As measured, unstrained C6H8O4 (P1) has a volume of 9.21 Å³/atom (293 K, diffraction). Calculations on C$_{6}$H$_{8}$O$_{4}$ in P1 (+2.4% biaxial strain in the (010) plane) with r2SCAN+D3(BJ) yield a volume of 9 Å³ per atom.
With DFT (r2SCAN), we obtain for Sr$_{2}$Mg$_{6}$Au$_{3}$ in P$\bar{6}$2m a volume of 25 Å³ per atom.
Calculations on BaYPt$_{2}$Zn$_{2}$ in P$\bar{3}$m1 with DFT (r2SCAN) yield a volume of 23 Å³ per atom.
Calculations on Sr$_{3}$Zn$_{2}$Ga$_{9}$ in Immm with DFT (r2SCAN) yield a volume of 21 Å³ per atom.